First-principles data

We ran r2SCAN+rVV10 with HSE06 band edges on O_F in L-antimony(III) oxide fluoride and found that its number of unpaired spins in charge state +1 is 0.00, its number of unpaired spins in charge state 0 is 1 and its number of unpaired spins in charge state -1 is 0.00.

When monoclinic Rb₂PbNpS₄ (P2/m) is calculated with r2SCAN+rVV10, the mean atomic volume is 28.8 Å3/atom.

When trigonal Rh₂PtGa₂ (P-3m1) is calculated with r2SCAN, the reflectance at 450 nm is 51 %, the reflectance at 550 nm is 54 %, the reflectance at 633 nm is 55 % and the reflectance at 650 nm is 56 %.

When rhombohedral Cu₆AgZn₁₂ (R-3) is calculated with r2SCAN, the EFG tensor eigenvalue V_zz for Cu is 0.61 ×10²¹ V/m², the (V_xx − V_yy)/V_zz at the Cu site is 0.99, the Cu quadrupolar coupling constant C_Q (absolute value) is 3.23 MHz, the frequency of the uppermost Cu NQR line is 1.86 MHz, the EFG tensor eigenvalue V_zz for Ag is 0.87 ×10²¹ V/m² and the (V_xx − V_yy)/V_zz at the Ag site is 0.00.

When orthorhombic Ca₂MgBiSb (Cmc2₁) is calculated with r2SCAN + spin-orbit coupling (remark: The undoped crystal's own electrons and holes change the coefficient by 10 μV/K or more up to 10¹⁹ per cm³ at 600 K and up to 10¹⁹ at 900 K, and the second set's often at heavier doping and lower temperature too. Those values hang on the gap, and on giving electrons and holes the same relaxation time. r2SCAN usually makes a gap too narrow. HSE06 gives these bands a gap of 0.35 eV), the intrinsic conductivity per unit relaxation time (σ/τ) at room temperature is 0.0085 ×10¹⁸ per Ω m s, the intrinsic conductivity per unit relaxation time (σ/τ) at T = 600 K is 0.24 ×10¹⁸ per Ω m s and the intrinsic conductivity per unit relaxation time (σ/τ) at T = 900 K is 0.95 ×10¹⁸ per Ω m s.

We ran r2SCAN+rVV10 on triclinic WP₄O₁₃ (P-1) and found that its calculated smallest same-k valence-to-conduction gap with SOC is 2.30 eV.

When rhombohedral AlSiS (R-3m) is calculated with HSE06 + spin-orbit coupling, the intrinsic Seebeck coefficient along the a axis at 900 K is 237 μV K⁻¹ and the Seebeck tensor component S_cc at 900 K without doping is -1028 μV K⁻¹.

When ZrTiCo2Si2 (Imma) is calculated with r2SCAN, the formation energy is -0.74 eV/atom.

When Va_O in monoclinic BaIn₂O₄ (P2₁/m) (crystallographic site 2e, x/a = 0.64, y/b = 0.25, z/c = 0.07) is calculated with r2SCAN with HSE06 band edges (remark: further charges may be stable), the number of unpaired spins in charge state +2 is 0.00, the number of unpaired spins in charge state +1 is 1 and the number of unpaired spins in charge state 0 is 0.00.

When Tl2HgPuSe4 (P2/m) is calculated with r2SCAN+rVV10, the mean atomic volume is 27.9 Å3/atom.

We ran r2SCAN on hexagonal Zr₂Fe₃Cu (P6₃/mmc) and found that its mean net atomic charge of Zr from Bader analysis is 1.28 e, its mean net atomic charge of Fe from Bader analysis is -0.58 e and its mean net atomic charge of Cu from Bader analysis is -0.84 e.

When Fm-3m Pt(100) on P4/nmm BiOI(001) is calculated with r2SCAN+rVV10, the minimum distance across the interface d_min is 2.74 Å and the interface dipole is 1.19 eV.

We ran HSE06 on Ga_Ge in a-O₀.₆₆₆₇Ge₀.₃₃₃₃ (mean of the individual site values) (remark: this method missed its lab check; a learned potential made the glass) and found that its unrelaxed charge transition level from E_VBM, 0 → -1 in the 0 geometry is 3.50 eV, its vertical charge transition level below the CBM, charge 0 to -1 is 1.73 eV, its unrelaxed charge transition level from E_VBM, -1 → 0 in the -1 geometry is 0.44 eV and its vertical charge transition level below the CBM, charge -1 to 0 is 4.78 eV.

When monoclinic Pa₂Am₄O₁₁ (C2) is calculated with r2SCAN, the E_hull is 37 meV/atom, the cohesive energy is 6.71 eV/atom, the calculated density is 10.95 g/cm^3 and the formation energy with SOC is -3.629 eV/atom.

We ran r2SCAN on orthorhombic LaNi₂PN (Cmcm) and found that its CIELAB lightness L* is 70, its a* value is 5, its b* (CIELAB color) is 5 and its chroma (C*_ab) is 7.

We ran PBEsol on orthorhombic AuCo₂Sn₂ (Pmma) and found that its DOS near E_F (about ±0.2 eV) is 0.658 states/eV per atom, its spin polarisation near the Fermi level is -16.44 % and its largest single-site spin moment (m_max) is 0.359 μB.

When monoclinic NaCdSbS₃ (C2/c) is calculated with r2SCAN, the K/μ is 1.56, the P-wave velocity V_P is 3.23 km s⁻¹, the v_t is 1.90 km s⁻¹, the average sound speed v_avg is 2.11 km s⁻¹, the T_D is 219 K and the κ_L,min is 0.48 W m-1 K-1.

We ran r2SCAN + spin-orbit coupling on α-Zr₂N₂S (remark: The undoped crystal's own electrons and holes change the coefficient by 10 μV/K or more up to 10¹⁸ per cm³ at 900 K, and the second set's often at heavier doping and lower temperature too. Those values hang on the gap, and on giving electrons and holes the same relaxation time. r2SCAN usually makes a gap too narrow. HSE06 gives these bands a gap of 1.42 eV) and found that its intrinsic Seebeck coefficient along the a axis at 600 K is -287 μV K⁻¹, its intrinsic Seebeck coefficient along the a axis at 900 K is -237 μV K⁻¹, its Seebeck tensor component S_cc at 600 K without doping is 288 μV K⁻¹ and its Seebeck tensor component S_cc at 900 K without doping is 190 μV K⁻¹.

When tetragonal Ti₁₂ZnAl₃ (P4/mmm) is calculated with r2SCAN, the ω_p is 2.42 eV, the square root of the mean-square Fermi velocity is 1.98 ×10⁵ m/s, the product of resistivity and mean free path is 18.3 ×10⁻¹⁶ Ω m², the smallest intraband plasma frequency is 2.31 eV, the maximum plasma frequency is 2.61 eV and the resistivity scaling figure of merit ρλ for the best axis is 16.4 ×10⁻¹⁶ Ω m².

When monoclinic C₁₂H₁₆B₂Mg (P2₁/c) is calculated with r2SCAN+rVV10, the E_hull is 109 meV/atom, the cohesive energy is 4.75 eV/atom and the calculated density is 1.17 g/cm^3.

We ran r2SCAN on Mg4Ir2GeSi (P-6m2) and found that its number of electrons in occupied 5d states per Ir atom is 8.4, its mean energy of the filled iridium 5d states measured from the Fermi level is -2.96 eV, its number of electrons in occupied 4s states per Ge atom is 1.6, its mean energy of the filled germanium 4s states measured from the Fermi level is -9.38 eV, its number of electrons in occupied 4p states per Ge atom is 3.4 and its mean energy of the filled germanium 4p states measured from the Fermi level is -3.73 eV.

When a random mixed crystal of AgInₓSc₁₋ₓO₂ (x = 0.733) (R-3m) is calculated with HSE06, the calculated bandgap is 2.15 eV.

We ran r2SCAN + spin-orbit coupling on electrons in SrZn2O3 (Immm) and found that its thermoelectric power (TEP) at 600 K with doping of 1e+18 per cubic centimetre is -432 μV K⁻¹, its thermoelectric power (TEP) at 600 K with doping of 1e+19 per cubic centimetre is -239 μV K⁻¹ and its thermoelectric power (TEP) at 600 K with doping of 1e+20 per cubic centimetre is -85 μV K⁻¹.

We ran r2SCAN+rVV10 on orthorhombic GST-124 (Pbam) and found that its root-mean-square displacement of tellurium atoms along a at 298 K is 0.162 Å, its rms displacement of Te along the b axis at 298 K is 0.141 Å and its rms displacement of Te along c at 298 K is 0.144 Å.

We ran r2SCAN+rVV10 on monoclinic Ag₂MgAl₂Se₅ (P2₁) and found that its mean atomic volume is 24.8 Å3/atom.

We ran HISS on cubic FeIr₇ (Fm-3m) (at 5 GPa) (remark: not the ground state) and found that its calculated bandgap is 0.00 eV.

When monoclinic C₂H₃AuClN (P2₁/m) is calculated with SevenNet-l3i5+D3(BJ) (machine-learned potential), the lowest Γ-point phonon frequency excluding acoustic modes (imaginary reported as negative) is 32.00 1/cm.

When Srᵢ in monoclinic Sr₂Hf₃O₈ (C2/m) is calculated with r2SCAN with HSE06 band edges (remark: further charges may be stable), the E_ZPL (hole capture, initial charge +1) is 4.86 eV, the E_rel (h⁺ capture at q = +1) is 1.30 eV, the mean phonon energy E_ph for capture of a hole by the +1 charge state is 58 meV, the lower bound on the Huang–Rhys factor S for hole capture in charge state +1 is 22.6, the classical hole capture barrier from the configuration coordinate diagram (initial charge +1) is 2.43 eV and the vertical emission energy for radiative hole capture by the +1 state is 3.56 eV.

When tetragonal ordered CdSe₀.₅S₀.₅ (P-4m2) is calculated with r2SCAN+rVV10, the bulk modulus is 58 GPa.

We ran r2SCAN+rVV10 on K5PdAuO2 (P4/mmm) and found that its ab-plane effective electron mass is 0.48 m_e and its electron effective mass along c is 2.3 m_e.

We ran r2SCAN+U on triclinic Co₂Ti₃Sb(PO₄)₆ (P1) and found that its calculated direct gap E_g^dir is 0.68 eV and its calculated SOC-corrected band gap is 0.66 eV.

We ran Boltzmann equation in the hybrid HSE06 on wurtzite gallium monophosphide and found that its κ_C/(κ_P + κ_C) at room temperature (phonon BTE, HSE06) is 0.04 %, its κ_ph anisotropy ratio (max/min, 300 K, HSE06-BTE) is 1.06, its lattice thermal conductivity along the least conductive direction at room temperature (BTE, HSE06) is 109.28 W m-1 K-1, its average phonon broadening relative to mode frequency at room temperature from the BTE with the HSE06 hybrid functional is 0.54 % and its κ_l,avg (HSE06, T = 300 K) is 113.9 W m-1 K-1. Measurements on GaP (F-43m) find a thermal conductivity of 100 W/(m K) (300 K).